Calculated properties

* B2 RuAl (Pm-3m): r2SCAN a-axis lattice constant 2.982 angstrom, D_calc 8.015 g/cm^3, ⟨dNN⟩ 2.583 angstrom, average distance from Ru to its 8 nearest neighbors 2.583 angstrom [experimental value: a = 2.992 Å (quoted from Fleischer et al.), density 7.87 g/cm³ (CsCl type (B2), theoretical density)]